{"compound": "TiNbPdAl", "space_group": "P4mm", "method": "r2SCAN meta-GGA", "magnetic moment per atom [μ_B/atom]": 0.00}
{"compound": "(001) tetragonal Cs2 Se4 Tl1 V1 surface", "space_group": "I-42m", "system": "slab thickness = 11.5 Å", "method": "DFT (PBEsol)", "γ_surf [J m⁻²]": 0.20}
{"compound": "tetragonal Al1 Ga2 Nb5", "space_group": "I4/mcm", "method": "r2SCAN meta-GGA", "N(E_F) [per eV per atom]": 0.57}
{"compound": "tetragonal Mg1 O4 V2", "space_group": "I41/a", "method": "r²SCAN+U", "atomic volume [A^3/atom]": 10.7, "observed": "Mg1 O4 V2 (Fd-3m): volume 10.66 Å³/atom (diffraction)"}
{"compound": "tetragonal Li1 Na2 Sb1 Se4", "space_group": "I-4", "method": "DFT (PBEsol)", "remark": "doubtful: it relaxed to a cell whose proportions differ from the given one's by over 8%", "k (193 nm)": 1.687}
{"compound": "monoclinic Mg4 S8 Sc3", "space_group": "C2/m", "method": "r2SCAN meta-GGA", "ρλ along the worst axis [×10⁻¹⁶ Ω m²]": 69.2}
{"compound": "In4Al5Ga3P6As6", "space_group": "P1", "method": "PBE0", "computed E_g [eV]": 2.20}
{"compound": "zinc-blende mercury selenide", "space_group": "F-43m", "method": "vdW-DF2", "bulk modulus B [GPa]": 33, "observed": "bulk modulus 50 GPa"}
{"compound": "Sc4RhGa3", "space_group": "Pmm2", "method": "r2SCAN meta-GGA", "R(450 nm) [%]": 44, "R(550 nm) [%]": 48, "R(633 nm) [%]": 55, "R(650 nm) [%]": 56}
{"compound": "tetragonal Cr1 Ga3 Pt12", "space_group": "P4/mmm", "method": "r2SCAN meta-GGA", "Cr 3d orbital occupancy per atom": 4.9, "DOS-weighted average of E − E_F over occupied Cr 3d states [eV]": -2.15, "Pt 5d orbital occupancy per atom": 8.9, "DOS-weighted average of E − E_F over occupied Pt 5d states [eV]": -3.54, "Ga 4s orbital occupancy per atom": 1.3, "DOS-weighted average of E − E_F over occupied Ga 4s states [eV]": -6.94}
{"compound": "bridgmanite (MgSiO3)", "space_group": "Pnma", "method": "r2SCAN meta-GGA", "atomic volume [A^3/atom]": 8.1, "observed": "volume 8.13 Å³/atom (diffraction)"}
{"compound": "monoclinic Ga2 Mo1 O6 Sc1", "space_group": "C2/c", "system": "at T = 300 K", "method": "r²SCAN+U", "third- to second-order force ratio F_3/F_2 in percent at classical thermal displacements": 16, "four-phonon percentage of the total scattering rate of heat-carrying phonons": 3, "wave-like tunneling share of κ_L in percent": 2}